| Formula | Symmetry | Case | Method | Remark | Result | expt. |
|---|---|---|---|---|---|---|
| Cu2ZrSc3 | P4/mmm | - | r2SCAN | the magnetic order is undecided | magnetic moment per atom 0.0 Bohr magnetons per atom | - |
| bismuth orthoborate (BiBO3) | P21/c | H interstitial defect (H_i) | r2SCAN with HSE06 band edges | - | trap level E_t − E_v (1+/1-) 2.74 eV; trap depth E_c − E_t (1+/1-) 1.69 eV | - |
| Ni3Li2TeO8 | C2/m | - | r2SCAN+U | - | splitting between the top valence band and the next same-spin band 0.47 eV | - |
| rhombohedral Sb2Te3 | R-3m | -1.6% uniaxial strain along [1-100] | r2SCAN+rVV10 | - | volume per atom 33 Å3/atom | unstrained Sb2Te3 (R-3m): volume 31.24 Å³/atom (diffraction) |
| Zn2MgSr2 | C2/c | - | r2SCAN | - | Im ε_inter at ħω = 0.5 eV 104; Im ε_inter at ħω = 0.75 eV 65; Im ε_inter at ħω = 1 eV 38; Im ε_inter at ħω = 1.25 eV 26; Im ε_inter at ħω = 1.5 eV 17; Im ε_inter at ħω = 2 eV 7.7 | - |
| berlinite (AlPO4) | P3121 | Cl on O's site, site 6c at 0.16 0.74 0.78 | r2SCAN with HSE06 band edges | - | trap level E_t − E_v (1+/1-) 5.07 eV; trap depth E_c − E_t (1+/1-) 2.64 eV | - |
| W5Si3 | I4/mcm | - | r2SCAN | - | K_0 288 GPa | - |
| NbSi2(10-10) [P6222]/CdTe(110) [F-43m] junction | - | - | r2SCAN+rVV10 | this method failed a lab check: work of separation | work per unit area to separate the interface into two free surfaces 1.36 J/m2 | - |